With DFT-r2SCAN, we obtain for ScMoF$_6$ (space group Fm$\bar{3}$m) a density of 3.17 g/cm³, an energy above competing phases of 6 meV/atom and a cohesive energy of 5.29 eV/atom.

Calculations on CsAg3Te2 (space group P-1) (no spin) with r2SCAN+rVV10 yield a bulk modulus of 30 GPa.

Measurements on Cu2WS4 (I-42m) find an optical gap of 2.1 eV (roughly, at an unstated temperature, by diffuse reflectance, on a powder). With HSEsol, we obtain for I-Cu$_2$WS$_4$ a computed band gap of 0.56 eV.

With DFT-r2SCAN, we obtain for Ti$_3$AlN (space group Cmcm) a volume of 13.8 Å³/atom.

With r2SCAN+rVV10, we obtain for a sheet of InSe (two layers, parallel, Se over a hollow) a binding energy of the two layers of 0.232 J/m².

Calculations on BaYbTe$_4$ (space group P4/nbm) with DFT-PBE yield a computed band gap of 0.00 eV.

With DFT-r2SCAN, we obtain for La2SF4 (space group R-3m) a density of 5.65 g/cm³, an energy above competing phases of 0 meV/atom and a cohesive energy of 6.11 eV/atom.

Calculations on RbTa(PO$_4$)$_2$ (space group R$\bar{3}$) with DFT-r2SCAN yield a volume of 15.5 Å³/atom.

Calculations on MgCd$_2$Te$_3$(010) (space group Imm2) (thickness t = 6.9 Å) with r2SCAN+rVV10 yield a surface electron affinity of 3.65 eV.

In experiments on NaBr (Fm-3m) at ambient pressure, the volume is 26.64 Å³/atom (diffraction). Calculations on rock salt NaBr (under an applied pressure of 2 GPa) with rSCAN yield a volume of 24.4 Å³/atom.

With PBE+D3(BJ), we obtain for an isolated sheet of BiSbSe$_2$Te (bilayer, parallel stacking, Se over Sb) a binding energy of the two layers of 0.344 J/m².

With DFT-PBEsol, we obtain for ScMgCu$_2$ (space group Fm$\bar{3}$m) an energy of formation of -0.20 eV/atom.

With PBE+D3(BJ), we obtain for a sheet of Ga2TeSe (space group R3m) (1 layer) a cleavage energy of 0.31 J/m2.

With DFT-HSE06, we obtain for LaAcAl$_2$O$_6$ (space group I4/mmm) a computed least direct gap of 5.19 eV.

In experiments on AuTe2Cl (Cmcm), the volume is 26.16 Å³/atom (diffraction). Calculations on AuTe₂Cl (space group Cmcm, orthorhombic) with r2SCAN+D4 yield a volume of 26.9 Å³/atom.

Calculations on NaBiSe$_2$ (space group I4$_1$/amd) with r2SCAN+rVV10 yield a lowest optical vibration of -69 cm⁻¹ and a highest vibration at Γ, with the longitudinal shift of 196 cm⁻¹.

Calculations on ThMnSbN (space group P4/nmm) with r2SCAN+rVV10, fully quasi-harmonic yield a mean linear thermal expansion at 300 K in the full quasi-harmonic approximation by r2SCAN of 9.6 10⁻⁶/K.

With DFT-HSE06, we obtain for ZnAlSbSe (space group Pmn2$_1$) a computed least direct gap of 1.58 eV and a density of 4.64 g/cm³.

Calculations on Mn$_2$VF$_6$ (space group C2/m) with DFT-r2SCAN yield a density of 3.96 g/cm³, an energy above competing phases of 2 meV/atom and a cohesive energy of 4.76 eV/atom.

With DFT-r2SCAN, we obtain for VGeSb (space group P4/nmm) a spin polarisation of the current, negative for the minority spin of 0.0 %, a lowest plasma frequency of any direction of 1.54 eV, a highest plasma frequency of any direction of 1.80 eV, a resistivity times mean free path of 54.0 10⁻¹⁶ Ω m², a resistivity times mean free path, along the best axis of 46.2 10⁻¹⁶ Ω m² and a resistivity times mean free path, along the worst axis of 81.8 10⁻¹⁶ Ω m².

With r2SCAN+rVV10, we obtain for ZrBr (space group R$\bar{3}$m) a net moment of 0.00 μB/atom.

Calculations on Sm$_3$SbO$_7$ (space group Amm2) with r2SCAN, of the electrons alone, at long wavelengths yield a refractive index of 2.017 and a birefringence of 0.023.

With WC, we obtain for ordered Hf$_{0.4}$Ti$_{0.6}$N (space group C2/m) ((001)-plane biaxial strain: -1.6%) a density of states within about 0.2 eV of the Fermi level of 0.392 states/eV per atom, an energy relative to the unstrained cell of 9.825 meV/atom and a mean in-plane stress, positive in tension of -9.761 GPa.

With a calculation of effective masses (r2SCAN on HSE06's structure, without spin-orbit coupling), we obtain for BaSrO2 (space group R-3m) a mean hole mass in r2SCAN of 1.46 mₑ, a density-of-states mass of the electrons of 1.49 mₑ, an electron mass in the lightest direction of 0.65 mₑ, an electron mass in the heaviest direction of 0.67 mₑ, an electrons' distance to the next band at their edge of 1.41 eV and a density-of-states mass of the holes of 1.77 mₑ.

Calculations on PrCoSi$_3$ (space group I4mm) with DFT-PBE yield a bulk modulus of 118 GPa.

With r2SCAN+rVV10, we obtain for CsPdTlSb2 (space group Cmcm) a volume of 33.4 Å³/atom.

Experimentally, unstrained Li3N (alpha, hexagonal, P6/mmm) has a Debye temperature of 670 K (single crystal, calorimetric, heat-pulse relaxation calorimetry). Calculations on beta-Li$_3$N (uniaxial [1$\bar{1}$00] strain of +3%) with DFT-PBEsol yield a longitudinal speed of sound in a polycrystal of 8.339 km/s, a transverse speed of sound in a polycrystal of 4.995 km/s and an elastic Debye temperature of 804.3 K.

Calculations on Cu2SiO3 (space group Cmc21) with DFT-r2SCAN yield an energy of formation of -1.63 eV/atom.

With r2SCAN+U, we obtain for LiCo$_2$CrO$_4$ (space group P2/m) a net moment of 1.12 μB/atom.

With r2SCAN+rVV10, we obtain for K$_2$CaSe$_2$ (space group P$\bar{3}$m1) a density of 2.98 g/cm³, an energy above competing phases of 150 meV/atom and a cohesive energy of 3.45 eV/atom.

With DFT-PBE, we obtain for GdIr$_6$SnB$_2$ (space group P4/mmm) a density of 16.12 g/cm³, an energy above competing phases of 148 meV/atom, a cohesive energy of 6.63 eV/atom and a states at Fermi level of 0.48 per eV per atom.

With an independent-particle absorption spectrum (r2SCAN, shifted to HSE06's gap), we obtain for ordered K$_{0.4}$Na$_{0.6}$AuH$_3$ (space group I4/mmm) (remark: by direct transitions alone, 0.07 eV above the indirect gap) a photon energy at which absorption reaches 1 per μm of 1.33 eV.